DFT results

HMnO10P3Rb (C2, no. 5)
functional: r2SCAN+U
Vzz(Rb): 3.71 ×10²¹ V/m²
quadrupole asymmetry parameter for rubidium: 0.24
Rb NQCC (absolute value): 12.0 MHz
maximum rubidium nuclear quadrupole resonance (NQR) frequency: 6.04 MHz

B15Bi2K7O30Sr (R32, no. 155)
functional: DFT (r2SCAN)
bulk modulus of elasticity: 43.2 GPa

Bi3Sc4Se (Cmmm, no. 65)
functional: Ziman's formula (on r2SCAN's electron-phonon coupling, with PBEsol's spin-orbit correction)
d ln ρe-ph/dT at T = 300 K (r2SCAN, SOC-corrected where applicable): 0.359 % per K

NaCl-type SeZn, +3% biaxial strain in the (001) plane
functional: HSE03
volume per atom: 19.7 Å³/atom
measured: unstrained SeZn (F-43m): volume = 22.55 Å³/atom (diffraction)

HfIn3Sc3Se8 (R-3m, no. 166), at 300 K
functional: r2SCAN+rVV10
phonon frequency below which 50% of the heat is carried: 45 cm-1
phonon frequency below which 90% of the heat is carried: 220 cm-1

O2P2Te (I4/mmm, no. 139)
functional: DFT-LDA
electronic DOS in a window of about ±0.2 eV centered on the Fermi energy: 0.234 states/eV per atom

Cs2F4KRb (P2/m, no. 10)
functional: PET-MAD-S 1.6+D3(BJ) (machine-learned potential)
heat of formation: -2.94 eV atom⁻¹

MgHfPt (Pnma)
functional: DFT (r2SCAN)
imaginary part of the interband dielectric function at 3 eV: 12
imaginary part of the interband dielectric function at 5 eV: 7.8

body-centered cubic V(100)/cubic TiN(100) interface
functional: r2SCAN+rVV10
interface separation energy: 4.82 J/m²
minimum atom–atom distance between film and substrate: 1.95 angstrom
contact potential difference Φ(V) − Φ(TiN): 1.02 eV

amorphous Si4O5N2, electrons trapped by the film itself, mean over sites
functional: DFT (r2SCAN)
remark: the same calculation in HSE06 failed its lab check in oxides; a learned potential made the glass
E(0/-) - E_VBM: 3.82 eV
E(-/2-) - E_VBM: 3.50 eV
E(0/2-) - E_VBM: 3.66 eV

Co7Se8 (P3121, no. 152)
functional: DFT (r2SCAN)
fractional change in magnetic moment per fractional change in volume: 1.97
bulk modulus of elasticity: 87.9 GPa

Pt2RhTa (P4/mmm, no. 123)
functional: SevenNet-l3i5 (machine-learned potential)
second-order elastic constant C44: 74.62 GPa
VRH Poisson's ratio: 0.384
polycrystalline longitudinal sound velocity: 4.529 km/s
polycrystalline shear wave velocity: 1.969 km/s
Debye temperature from elastic wave velocities: 264.7 K

Sr2PdPt2 (Immm)
functional: DFT (r2SCAN)
elastic modulus c11: 160 GPa
elastic modulus c12: 82.0 GPa
elastic modulus c13: 38.4 GPa
elastic modulus c22: 166 GPa
elastic modulus c23: 50.0 GPa
elastic modulus c33: 120 GPa

GeRu2Sc (P4/mmm, no. 123)
functional: DFT (r2SCAN)
free-carrier plasma frequency: 5.08 eV
√⟨v_F²⟩: 5.74 ×10⁵ m/s
ρλ: 11.5 ×10⁻¹⁶ Ω m²
lowest free-carrier plasma energy: 4.92 eV
maximum plasma frequency: 5.38 eV
ρλ product along the best axis: 10.1 ×10⁻¹⁶ Ω m²

O4Rb3Rh2 (Cmcm, no. 63)
functional: DFT (r2SCAN)
n-type DOS effective mass: 17 m_0
conduction band effective density of states Nc at 300 K: 1.8e+21 cm^-3
gap to the next-higher conduction band in the same spin channel: 0.02 eV
mh: 8.5 m_0
mdh*: 16 m_0
hole effective density of states (Nv) at 300 K: 1.6e+21 cm^-3

C8H4FNO2 (P21/c, no. 14)
functional: r2SCAN+rVV10 shifted to the HSE06 gap
static refractive index n(0): 1.86
ε_inf: 3.45
n(589 nm): 1.97
optical birefringence (λ → ∞): 0.572
refractive-index anisotropy at 589 nm: 0.685
Abbe no.: 6.7

K2O2Pb (P-1, no. 2)
functional: DFT (r2SCAN)
K0: 24 GPa

In3NP2 (Imm2, no. 44)
functional: DFT (r2SCAN)
cell length a: 3.950 angstrom
lattice constant b: 11.96 angstrom
unit-cell parameter c: 5.562 angstrom

Cl3MoO (P21/c, no. 14)
functional: r2SCAN+U+rVV10
Vzz(Mo): 9.66 ×10²¹ V/m²
quadrupole asymmetry parameter for molybdenum: 0.46
Mo NQCC (absolute value): 5.14 MHz
maximum molybdenum nuclear quadrupole resonance (NQR) frequency: 1.48 MHz
Vzz(O): -3.64 ×10²¹ V/m²
quadrupole asymmetry parameter for oxygen: 0.49

Rb2CuAsO4 (P21/m)
functional: DFT (r2SCAN)
Vzz(Cu): -9.40 ×10²¹ V/m²
quadrupole asymmetry parameter for copper: 0.43
Cu NQCC (absolute value): 50.0 MHz
maximum copper nuclear quadrupole resonance (NQR) frequency: 25.8 MHz
Vzz(As): -6.78 ×10²¹ V/m²
quadrupole asymmetry parameter for arsenic: 0.81

AuMg2Pt (P4/mmm, no. 123)
functional: DFT (r2SCAN)
volume per atom: 16.5 Å³/atom

HILi (Immm, no. 71)
functional: r2SCAN+rVV10
energy above the ground-state hull: 35 meV per atom
cohesive energy Ec: 2.68 eV atom⁻¹
crystallographic density Dx: 2.87 g/cm³
E_form (SOC): -0.867 eV atom⁻¹

Ru2Si on CdSe(000-1)
functional: r2SCAN with HSE06 band edges
remark: this method failed a lab check: a barrier's change between two contacts on one III–V crystal; this method failed a lab check: a barrier's change between two nitrides or other such compounds on Si or Ge
electron Schottky barrier: 0.22 eV
hole Schottky barrier: 1.20 eV

AlBMo MAB phase, CB electrons
functional: r2SCAN with spin–orbit coupling
remark: The undoped crystal's own electrons and holes change the coefficient by 10 μV/K or more up to 10²¹ per cm³ at 300 K, up to 10²¹ at 600 K and up to 10²¹ at 900 K, and the second set's often at heavier doping and lower temperature too. Those values hang on the overlap, and on giving electrons and holes the same relaxation time. r2SCAN can close a real gap. HSE06 gives these bands no gap
peak thermoelectric power factor per relaxation time at 300 K: 2.9 ×10¹⁰ W/(m K² s)
peak thermoelectric power factor per relaxation time at 600 K: 6.6 ×10¹⁰ W/(m K² s)
peak thermoelectric power factor per relaxation time at 900 K: 8.0 ×10¹⁰ W/(m K² s)